DFT results

SrPtAs (Fdd2, #43) by DFT-HSE06 => theoretical band gap 0.00 eV; vs measured: SrPtAs (P63/mmc): band gap 0 eV (a metal, no gap)
LiAlH4 (Pbcn) by DFT-HSE06 => theoretical band gap 4.66 eV
BaCeNi<sub>2</sub>As<sub>2</sub> (P-3m1, #164) by DFT-HSE06 => theoretical band gap 0.00 eV
NiPdPtAu (P4mm, #99) by DFT-r2SCAN => theoretical band gap 0.00 eV
Li<sub>2</sub>Pd<sub>3</sub>O<sub>4</sub> (Immm, #71) by HISS => theoretical band gap 2.83 eV
K<sub>3</sub>Al<sub>2</sub>Sb<sub>3</sub> (Cmcm, #63) by r2SCAN+rVV10 => theoretical band gap 0.81 eV
Mg<sub>2</sub>SnGeO<sub>6</sub> (C2/m, #12), superlattice period 1 + 1 by revM11 => theoretical band gap 10.07 eV
PS (C2/c, #15), under 2 GPa by DFT-r2SCAN => theoretical band gap 2.01 eV
K<sub>2</sub>LiSi<sub>4</sub>As<sub>5</sub>Te<sub>2</sub> (Cmc2<sub>1</sub>, #36) by DFT-r2SCAN => theoretical band gap 1.50 eV
KDy<sub>2</sub>Cl<sub>7</sub> (P2<sub>1</sub>/c, #14) by DFT-HSE06 (remark: 4f levels left out) => theoretical band gap 5.85 eV
YLuSi<sub>2</sub>O<sub>7</sub> (C2, #5) by DFT-HSE06 => theoretical band gap 6.57 eV
Hf<sub>3</sub>NbO<sub>8</sub> (Cmmm, #65), uniaxial strain ∥ [001]: +2% by r2SCAN+D3(BJ)-ATM (remark: doubtful: a missing or small moment may come from starting with too little spin, or none) => theoretical band gap 0.00 eV
HfCuBi (I4/mmm, #139) by r2SCAN+rVV10 => theoretical band gap 0.00 eV
Ba<sub>2</sub>Cu<sub>3</sub>CmO<sub>6</sub> (P4/mmm, #123) by DFT-HSE06 => theoretical band gap 2.15 eV
Ti<sub>4</sub>CdCu (Cmmm, #65) by optB88-vdW => theoretical band gap 0.00 eV
Sn0.738S0.262O2 (P42/mnm), random alloy by DFT-HSE06 (remark: The cell didn't keep the structure that is given, since its atoms lie 0.29 Å (rms) from their sites, so its values are those of a distorted form; Its mixing energy is beyond any such alloy's, so the calculation probably failed) => theoretical band gap 2.27 eV